[TPSS] zinc-blende ZnS (F-43m), +1.5% biaxial strain in the (001) plane: CBM effective mass = 0.18 mₑ; vs experimental value: unstrained ZnS (F-43m): electron mass 0.2 m_e (infrared cyclotron resonance in pulsed fields)
[PBEsol] HfTi3Ni4Sn4 (P-43m): CBM effective mass = 0.67 mₑ
[PBEsol] BaCO3 (R3m), +4.5% uniaxial strain along [0001]: CBM effective mass = 0.81 mₑ
[r2SCAN+rVV10] InPS4 (I-4): CBM effective mass = 0.78 mₑ
[PBEsol] B3PAsSb (Imm2): CBM effective mass = 0.33 mₑ
[rSCAN] rock-salt BaTe (Fm-3m), +0.75% uniaxial strain along [110] (remark: doubtful): CBM effective mass = 0.37 mₑ
[mBJ] ZnSiN2 (R-3m), -0.8% biaxial strain in the (0001) plane: CBM effective mass = 0.47 mₑ
[SCAN] clausthalite (PbSe), +4.5% uniaxial strain along [001], other dimensions held: CBM effective mass = 0.15 mₑ; vs experimental value: unstrained PbSe (NaCl type, Fm-3m): electron mass 0.3 m_e (300 K, density-of-states)
[PBEsol] Ge7S3Se4 (R3m), R3m order with 29% unlike pairs (remark: doubtful: the gap is so narrow that the bands may be inverted): CBM effective mass = 0.12 mₑ
[WC+SOC] beta-PbF2: CBM effective mass = 0.74 mₑ
[PBEsol] SiGe (Pmma), -0.5% biaxial strain in the (001) plane (remark: doubtful: the gap is so narrow that the bands may be inverted): CBM effective mass = 0.30 mₑ
[r2SCAN+rVV10] LiMnAs (P4/nmm): CBM effective mass = 0.73 mₑ
[PBE] ZrTiN2O (Cc), -3% biaxial strain in the (001) plane, other dimensions held: CBM effective mass = 1.03 mₑ
[LDA] cooperite (PtS), -1.5% uniaxial strain along [001]: CBM effective mass = 1.10 mₑ
[r2SCAN+rVV10] AgCdTeI (R3m): CBM effective mass = 0.14 mₑ
[r2SCAN+rVV10] anti-PbCl2-type Cs2Se: CBM effective mass = 0.31 mₑ